1. Br6 K2 W1 (I4/m, tetragonal): r²SCAN+rVV10 maximum local magnetic moment 1.30 μ_B, volume magnetization μ_0M 0.00 T
2. Nb2AlC MAX phase (P63/mmc), on the lattice of Nb2GaC: DFT (PBEsol) electrical resistivity at 300 K 16 μΩ cm [experiment: unstrained Nb2AlC (P63/mmc): resistivity = 39 μΩ cm (295 K)]
3. Bi1 Mn3 Na3 P2 (P4/nmm, tetragonal): r²SCAN+rVV10 crystal density 4.49 g/cc, energy above the convex hull of competing phases 36 meV per atom, cohesive energy 3.15 eV atom⁻¹
4. As1 Cr1 O4 (Cmmm, orthorhombic), transition: Néel: r²SCAN fit to orders, Monte Carlo T_N (fit to magnetic configurations) 72 K
5. P2 Ru1 Tc1 Th1 (I-4m2, tetragonal), (001) facet: RPBE ΔE_ads of undissociated N2 at the RPBE level -0.57 eV
6. Pr2Ni2Sn (Immm): r2SCAN meta-GGA volume per atom 22 A^3/atom
7. Bi2 Br9 K3 (R32, rhombohedral): r²SCAN+rVV10 net magnetization 0.0 μ_B/atom
8. Co1 Ge2 Ir1 (P21/m, monoclinic): r2SCAN meta-GGA formation energy per atom -0.2 eV atom⁻¹
9. Ag2HgS2 (C2/m): an optimally tuned hybrid with spin-orbit coupling theoretical energy gap 1.4 eV
10. B2 S2 Se2 Sr1 (Cc, monoclinic): r2SCAN meta-GGA volume per atom 24 A^3/atom
11. Co2 Mo1 U1 (P2221, orthorhombic): r2SCAN meta-GGA crystal density 13.37 g/cc, energy above the convex hull of competing phases 243 meV per atom, cohesive energy 4.96 eV atom⁻¹, electronic DOS g(E_F) 1.00 per eV per atom
12. hcp Ag: rSCAN density of states N(E) averaged over approximately E_F ± 0.2 eV 0.266 states/eV per atom, average Fermi velocity 13.72 10⁵ m/s
13. Hg2 O1 (P-1, triclinic), temperature: 600: scattering in proportion to the density of states in r²SCAN with spin-orbit coupling thermopower of the undoped material at 600 K with DOS-proportional scattering -433 uV/K
14. C1 N2 Ta1 Zr2 (P-3m1, trigonal): r2SCAN meta-GGA net magnetization 0.0 μ_B/atom
15. cubic BaZrO3 (Pm-3m, cubic): r²SCAN+rVV10 net magnetization 0.0 μ_B/atom
16. Ca1 O4 Sc2 (Pnma, orthorhombic): r2SCAN meta-GGA net magnetization 0.0 μ_B/atom
17. wurtzite CdSe: HSE06@PBE theoretical smallest valence-to-conduction band gap at the same k-point 1.434 eV [experiment: band gap = 1.74 eV (300 K)]
18. H1 Pd3 Ti1 Zn2 (Cmmm, orthorhombic): r2SCAN meta-GGA formation energy per atom -0.4 eV atom⁻¹
19. K1 Lu1 O2 (R-3m, rhombohedral): HSE06 hybrid DFT volume per atom 15 A^3/atom
20. HoScO3 (Pnma): DFT (PBE) formation energy per atom -3.5 eV atom⁻¹
21. Ba1 Br6 Sc1 Tl1 (P21, monoclinic): r2SCAN meta-GGA formation energy per atom -2.0 eV atom⁻¹
22. TlCuZrSe3 (Cmcm): a calculation of effective masses (r²SCAN on HSE06's structure, without spin-orbit coupling) effective hole mass m_h* along the direction of smallest mass 0.23 m0, highest hole effective mass in any crystal direction 37.3 m0, vertical energy spacing from the valence band edge to the next band below 0.31 eV, smallest vertical gap to the next band up among states near the conduction band edge 0.03 eV, closest approach in energy of the top valence band to the next lower band around the VBM 0.24 eV, energy separation between the CBM and the opposite-spin conduction band edge 0.00 eV
23. Bi2 O6 Pb1 (P-31m, trigonal), (0001) facet: r²SCAN+rVV10 surface ionization potential (semilocal DFT) 5.75 eV, surface electron affinity E_ea calculated with a semilocal XC functional 5.05 eV
24. Al1 N1 O4 (P21/m, monoclinic): r²SCAN+rVV10 crystal density 2.52 g/cc, energy above the convex hull of competing phases 53 meV per atom, cohesive energy 4.80 eV atom⁻¹
25. CaNi5GaSi2 (Cmcm): r2SCAN meta-GGA crystal density 6.05 g/cc, cohesive energy 4.69 eV atom⁻¹, electronic DOS g(E_F) 0.47 per eV per atom
26. B1 RbCl: DFT (PBE) Voigt–Reuss–Hill shear modulus 7.68 GPa, E_Hill 19.53 GPa, elastic constant C11 31.88 GPa, elastic constant C12 5.43 GPa, elastic constant C44 5.25 GPa [experiment: shear modulus = 7.8 GPa, Young's modulus = 19.73 GPa (NaCl structure, polycrystal, 298 K, Voigt-Reuss-Hill average of single-crystal constants, from single-crystal elastic constants), C11 = 36.53 GPa (300 K), C12 = 6.153 GPa (NaCl type, single crystal, 298 K), C44 = 4.7 GPa (295 K)]
27. NaMnFeF6 (P42nm): r²SCAN+U formation energy per atom -2.9 eV atom⁻¹
28. Mn1 O4 P1 (P21/c, monoclinic): r²SCAN+U+rVV10 theoretical energy gap 1.8 eV
29. KLaF4 (Pnma): r²SCAN0 formation energy per atom -4.1 eV atom⁻¹
30. fcc Ir (Fm-3m): PET-OMAD-S (machine-learned potential) polycrystalline longitudinal sound velocity 5.675 km s⁻¹, transverse acoustic velocity v_T in polycrystalline form 3.382 km s⁻¹, Debye temperature from elastic wave velocities 462.1 K [experiment: longitudinal speed of sound = 5.444 km/s (298 K, quasi-isotropic), transverse speed of sound = 3050 m/s (fcc), Debye temperature = 420 K (calorimetric, limit T to 0 K)]
31. CoZrBr6 (R3): r²SCAN+U crystal density 4.20 g/cc, energy above the convex hull of competing phases 4 meV per atom
32. Si3 Th5 (P63/mcm, hexagonal): r2SCAN meta-GGA net magnetization 0.0 μ_B/atom